Tables give the electron affinity of hydrogen as 73 kJ/mol.

What is the electron affinity of helium? It is zero or negative, since the atom doesn't bind an extra electron.

The electron affinity of lithium is 60 kJ/mol.

The electron affinity of beryllium is not positive, as its atom forms no stable anion.

The measured electron affinity of boron is 27 kJ/mol.

The electron affinity of the carbon atom is 122 kJ/mol.

The electron affinity of nitrogen is not positive, as its atom forms no stable anion.

The electron affinity of the oxygen atom is 141 kJ/mol.

Fluorine's electron affinity is 328 kJ/mol.

Neon has no positive electron affinity: its atomic anion is unbound.